Computed values

Ac4N2Se2O [No. 8] by HSE06 => calculated energy gap 2.30 eV
SrGa5 [P6/mmm], (11-20) surface, 6.8 Å film by r2SCAN+SOC => calculated energy gap 0.00 eV
InGa4Al2As7 [No. 160] by HSE06 => calculated energy gap 1.06 eV
Ge4SiS6 [No. 9] by HSE06 => calculated energy gap 2.18 eV
Mg0.875Cr0.125O [Fm-3m], random alloy by HSE06 => calculated energy gap 2.79 eV
Pb3FeNb2O9 [No. 164] by PBEsol => calculated energy gap 0.00 eV
Ce3Th4O14 [No. 12] by HSE06 => calculated energy gap 3.54 eV
VMnPd3 [C2/c] by r2SCAN => calculated energy gap 0.00 eV
Na2ZrTeO6 [No. 148] by HSE06 => calculated energy gap 4.62 eV
rock-salt scandium antimonide by HISS => calculated energy gap 0.00 eV
CaMgZn [I4mm] by HSE12s (remark: doubtful: it relaxed to a cell whose proportions differ from the given one's by over 8%) => calculated energy gap 0.00 eV
boron sulfide [No. 167] by r2SCAN+rVV10 => calculated energy gap 1.49 eV; vs experiment: B2S3 (phase not stated): band gap = 3.7 eV
Cs2PbV2O7 [No. 166] by HSE06 => calculated energy gap 4.45 eV
Bi2TeO6 [Ccce] by LDA => calculated energy gap 1.42 eV
RbLiPaTe4 [No. 11] by HSE06 => calculated energy gap 0.00 eV
Bi5Nb2O12 [No. 12] by r2SCAN => calculated energy gap 0.85 eV
NdMgSn [No. 139] by r2SCAN (remark: 4f levels left out) => calculated energy gap 0.00 eV
TiMo2S2Se4 [No. 156], pressure: 0.5 GPa by HSE06 => calculated energy gap 0.00 eV
magnesium telluride [No. 223] by HSE06 => calculated energy gap 3.01 eV; vs experiment: MgTe (phase not stated): band gap = 3.49 eV
Mg3RhGa [No. 63] by r2SCAN => calculated energy gap 0.00 eV
zirconium triselenide [No. 11] by DD-r2SCANH with spin-orbit coupling => calculated energy gap 1.07 eV; vs experiment: optical gap = 1.25 eV (ZrSe3 type)
CsGaH4 [No. 137] by HSE06 => calculated energy gap 5.74 eV
BiInS3 [Ama2] by r2SCAN+rVV10 => calculated energy gap 1.49 eV; vs experiment: BiInS3 (Pnma): band gap = 1.3 eV (film, 500 nm, optical absorption)
niobium dioxide [No. 14] by DD-r2SCANH with spin-orbit coupling => calculated energy gap 1.01 eV; vs experiment: NbO2 (I41/a): band gap = 0.88 eV
HfZrNi8As4 [No. 65], (100) biaxial strain, ε = +2% by PBEsol => calculated energy gap 0.00 eV
2H-TaS2 [P63/mmc] by HSEsol => calculated energy gap 0.00 eV
MgBe2Te3 [No. 9] by HSE06 => calculated energy gap 2.79 eV
RbCaSb(100) slab [No. 129], d_slab = 16.0 Å by r2SCAN => calculated energy gap 1.50 eV
Ba3Sr2Ti5O15 [C2/m] by r2SCANh => calculated energy gap 3.04 eV; vs experiment: Ba0.6Sr0.4TiO3 (alloy, Pm-3m): optical gap = 3.1 eV (ceramic, UV-vis absorption)
Pb2Hg2S3Se [R-3m] by mBEEF => calculated energy gap 0.00 eV
Zn3Ga2Se6 [No. 146] by HSEsol => calculated energy gap 2.11 eV
Sc2Be2Se [No. 187] by PBEsol => calculated energy gap 0.00 eV